Within r2SCAN meta-GGA, zircon ScVO4 (ε = -3.6% along [001], all other strain components zero) is found to have a median energy of the optical transitions of 7.036 eV, an energy relative to the unstrained cell of 17.59 meV/atom and a uniaxial stress, positive in tension of -13.40 GPa.
V2Fe3Ru3 (R3m) was studied in r2SCAN meta-GGA, where its energy of formation equals -0.18 eV/atom.
BaScCo3 (R3m) was studied in r2SCAN meta-GGA, where its volume equals 24.9 Å³/atom.
orthorhombic RaFeO2Br (Cmcm, orthorhombic) was studied in r²SCAN+U shifted to the HSE06 gap, where its refractive index at 589 nm (along a) equals 1.95, its refractive index at 589 nm (along b) equals 1.86 and its refractive index at 589 nm (along c) equals 2.03.
orthorhombic Cs5GeAs3 (Pnma, orthorhombic) was studied in r²SCAN+rVV10, where its field gradient Vzz (Ge) equals 13.0 ×10²¹ V/m², its field gradient's asymmetry (Ge) equals 0.07, its quadrupole coupling size (Ge) equals 61.7 MHz and its highest NQR line (Ge) equals 10.3 MHz.
glassy Ge/Si-doped ZnO (13 cation % Ge and 10 cation % Si) was studied in r²SCAN+rVV10 (remark: a learned potential made the glass), where its harmonic heat capacity (100 K) equals 0.239 J/(g K), its harmonic heat capacity (150 K) equals 0.338 J/(g K), its harmonic heat capacity (200 K) equals 0.414 J/(g K), its harmonic heat capacity (250 K) equals 0.471 J/(g K), its harmonic heat capacity (300 K) equals 0.513 J/(g K) and its harmonic heat capacity (400 K) equals 0.569 J/(g K).
monoclinic C9H3Br2NO2S (C2/c, monoclinic) was studied in rVV10, where its volume equals 13.4 Å³/atom.
Within r²SCAN+rVV10, a hexagonal HfB2(10-11)/cubic TaRuSb(110) stack is found to have a shortest distance across of 2.28 Å and an interface dipole of 0.08 eV.
Within PBEsol+DMFT, hexagonal NiCu (P63/mmc, hexagonal) is found to have a largest lasting moment of a d shell in the paramagnet of 0.250 μB and a largest instantaneous moment of a d shell of 1.001 μB.
Free carriers (electrons) in B20 PtAl was studied in HSE06 + spin-orbit coupling, where its Seebeck coefficient at 600 K (doping 1e+18 per cm³) equals 30 μV/K, its Seebeck coefficient at 600 K (doping 1e+19 per cm³) equals 30 μV/K, its Seebeck coefficient at 600 K (doping 1e+20 per cm³) equals 28 μV/K and its Seebeck coefficient at 600 K (doping 1e+21 per cm³) equals 3 μV/K.
Within DFT-LDA, PbTe (Pm-3m) (at 3 GPa) is found to have a volume of 27.4 Å³/atom. Experiment gives PbTe (Fm-3m) at ambient pressure a volume of 33.60 Å³/atom (diffraction).
monoclinic Cs2MgPu2S6 (C2/m, monoclinic) was studied in HSE06 hybrid DFT, where its theoretical least direct gap equals 1.82 eV.